Calculated properties

Within r²SCAN+rVV10, Ge2Sb4SeTe7 (Cm, no. 8) is found to have a V/N of 30.5 Å^3/atom. Within r2SCAN, MoMnGe (F-43m, no. 216) is found to have a V/N of 15.5 Å^3/atom. Li2PbSnTe3 (Pnma) was studied in r²SCAN+rVV10, where its V/N equals 29.9 Å^3/atom. Within GFN1-xTB (tight binding), InP (+0.75% biaxial strain in the (001) plane) is found to have a V/N of 26.8 Å^3/atom. Experimentally, unstrained InP (F-43m) has a volume of 25.27 Å³/atom (diffraction). Within PBE, Cd2AuGaO4 (P-3m1, no. 164) is found to have a V/N of 13.9 Å^3/atom. Within PBEsol, Ra3Pr4O9 (R3, no. 146) is found to have a V/N of 19.5 Å^3/atom. zinc-blende AlP (F-43m, no. 216) (at 6 GPa) was studied in rSCAN, where its V/N equals 19.3 Å^3/atom. CeIrPN (P4/nmm) was studied in r2SCAN, where its V/N equals 16.4 Å^3/atom. Within PET-OMAD-S (machine-learned potential), GeSi2N4 (P21/m, no. 11) is found to have a V/N of 11.1 Å^3/atom. Within PET-OMat-S+D3(BJ) (machine-learned potential), Li3Sb (Fm-3m) (-0.8% uniaxial strain along [110]) is found to have a V/N of 16.0 Å^3/atom. Experimentally, unstrained Li3Sb (Fm-3m) has a volume of 17.64 Å³/atom (diffraction). BaCuO (I4/mmm, no. 139) was studied in PBE, where its V/N equals 20.7 Å^3/atom. Within r2SCAN, CaNi2Ge (R-3m) is found to have a V/N of 15.3 Å^3/atom. Within r²SCAN+U, K3CoO4 (I-42m) is found to have a V/N of 18.0 Å^3/atom. Ti4InC2S (P-6m2) was studied in r2SCAN, where its V/N equals 13.8 Å^3/atom. CuIn2TiO6 (P1, no. 1) was studied in r²SCAN+U, where its V/N equals 11.5 Å^3/atom. Within r²SCAN+rVV10, Hg3(SeO4)(TeO3)2 (P21) is found to have a V/N of 15.0 Å^3/atom. ScAgSe2 (P-3m1, no. 164) was studied in PBEsol, where its V/N equals 20.8 Å^3/atom. Within r²SCAN+rVV10, Rb2AgBiI6 (P-3, no. 147) is found to have a V/N of 41.5 Å^3/atom. Within PET-MAD-S 1.6 (machine-learned potential), perovskite KZnF3 (Pm-3m, no. 221) (at 6 GPa) is found to have a V/N of 12.4 Å^3/atom. In experiments on KZnF3 (Pm-3m) at ambient pressure, the volume is 13.29 Å³/atom (diffraction). Within r2SCAN, B2 RuGa is found to have a V/N of 13.5 Å^3/atom. As measured, it has a volume of 13.64 Å³/atom (diffraction). Within r²SCAN+rVV10, CsAgAu2S2 (C2/m, no. 12) is found to have a V/N of 27.9 Å^3/atom. Within r2SCAN, tetragonal spinel LiZnNbO4 is found to have a V/N of 11.0 Å^3/atom. In experiments on LiZnNbO4 (P4122), the volume is 11.07 Å³/atom (293 K, diffraction). BaCS3 (Pna21, no. 33) was studied in r²SCAN+rVV10, where its V/N equals 23.0 Å^3/atom. H3BO3 (R-3) was studied in r²SCAN+rVV10, where its V/N equals 8.9 Å^3/atom. In experiments on H3BO3 (P32), the volume is 9.79 Å³/atom (297 K, diffraction). HfMoN2O2 (C2/m, no. 12) was studied in PET-OMAD-S (machine-learned potential), where its V/N equals 13.7 Å^3/atom. Hf2ON2 (P-3m1, no. 164) was studied in r2SCAN, where its V/N equals 11.8 Å^3/atom. Hf2BI (P63/mmc, no. 194) was studied in r2SCAN, where its V/N equals 19.4 Å^3/atom. Within Tersoff (force field), GaAs (-4.5% biaxial strain in the (001) plane) is found to have a V/N of 21.3 Å^3/atom. In the lab, unstrained GaAs (F-43m) shows a volume of 22.59 Å³/atom (diffraction). Within rigid-ion Morse (force field), Mg3ZnO4 (R3m, no. 160) (+2% biaxial strain in the (0001) plane) is found to have a V/N of 9.8 Å^3/atom. Within PET-OMat-S (machine-learned potential), Nb2AlC MAX phase (P63/mmc, no. 194) is found to have a V/N of 14.8 Å^3/atom. Within r²SCAN+rVV10, KNb(AsO4)2 (C2/m, no. 12) is found to have a V/N of 15.2 Å^3/atom. RhTeBr (P42/mmc, no. 131) was studied in r2SCAN, where its V/N equals 26.8 Å^3/atom.